## TaW in P21/m
LAK results
calculated band gap: 0.00 eV

## Cu2CoMn3(PO4)6 in No. 1
hybrid DFT (HSE06) results
calculated band gap: 2.15 eV

## Nb3C2 in Cmcm
hybrid DFT (HSE06) results
calculated band gap: 0.00 eV

## CrSiTe4 in No. 12
hybrid DFT (HSE06) results
calculated band gap: 0.00 eV

## Cs4CaZn3F12 in No. 166
hybrid DFT (HSE06) results
calculated band gap: 7.66 eV

## Ba3Ga2WO9 in No. 164, in the Ba3In2WO9 lattice
hybrid DFT (HSE06) results
calculated band gap: 3.64 eV

## orthorhombic BaSi2, at 2 GPa
sX-LDA results
calculated band gap: 0.89 eV
lab value: BaSi2 (orthorhombic BaSi2 type, Pnma) at ambient pressure: band gap = 1.3 eV (300 K, indirect)

## SrNpTaO6 in P-31c
hybrid DFT (HSE06) results
calculated band gap: 2.97 eV

## SrLaGa3O7 in No. 35
hybrid DFT (HSE06) results
calculated band gap: 5.04 eV

## NbRhCu4 in No. 216, at 9 GPa
DFT (r2SCAN) results
calculated band gap: 0.00 eV

## delafossite CuGaO2
LAK results
calculated band gap: 1.25 eV
lab value: band gap = 2.55 eV (powder, optical absorption)

## Ba2Cu3O4Br2 in I4/mmm
hybrid DFT (HSE06) results
calculated band gap: 1.99 eV

## Na2Si25C24H15I in No. 1
hybrid DFT (HSE06) results
calculated band gap: 2.62 eV

## Mn3FeAl4 in No. 123, (110)-plane biaxial strain: +3%
DFT (r2SCAN) results
remark: doubtful: the cell isn't fully relaxed
calculated band gap: 0.00 eV

## Pt4S3Se3Te2 in No. 156
hybrid DFT (HSE06) results
calculated band gap: 0.21 eV

## Ba2CePaO6 in No. 225
hybrid DFT (HSE06) results
calculated band gap: 2.34 eV

## (11-20) HfZrAsP surface in No. 187, slab thickness = 9.2 Å
MS1 results
calculated band gap: 0.00 eV

## NH4MnPO4·H2O in No. 62
hybrid DFT (HSE06) results
calculated band gap: 4.94 eV

## LaYO3 in No. 156
hybrid DFT (HSE06) results
calculated band gap: 5.48 eV

## C4H9PO4S in No. 7
HSE03 results
calculated band gap: 5.06 eV

## (010) Ti3Ru3Ni2Al2 surface in No. 38, slab thickness = 4.1 Å
hybrid DFT (HSE06) results
calculated band gap: 0.00 eV

## Cu2CdSnTe2S2 in No. 5
hybrid DFT (HSE06) results
calculated band gap: 0.87 eV

## GaHf3N2 in No. 194
hybrid DFT (HSE06) results
calculated band gap: 0.00 eV

## Nb8SnAu3C4 in Imm2
DFT-PBEsol results
calculated band gap: 0.00 eV

## Nd5GaGe2O13 in No. 11
hybrid DFT (HSE06) results
remark: 4f levels left out
calculated band gap: 5.34 eV

## C8H8DyNO9 in No. 2
r2SCAN+rVV10 results
remark: 4f levels left out
calculated band gap: 3.03 eV

## C30H30CoN4O10 in P-1
hybrid DFT (HSE06) results
calculated band gap: 2.68 eV

## Hf3CN2 in No. 164
hybrid DFT (HSE06) results
calculated band gap: 0.00 eV

## Tl2Co3Br8 in No. 12
hybrid DFT (HSE06) results
calculated band gap: 3.08 eV

## CuAlTe2 in No. 160, uniaxial [1-100] strain of +4.5%
r2SCAN+D3(BJ) results
calculated band gap: 0.00 eV
lab value: unstrained CuAlTe2 (I-42d): band gap = 2.06 eV

## AgGaTe3 in No. 15
hybrid DFT (HSE06) results
calculated band gap: 0.39 eV

## Mg2SiO4 in No. 164
DFT (r2SCAN) results
calculated band gap: 5.62 eV
lab value: Mg2SiO4 (forsterite, Pnma): band gap = 7.8 eV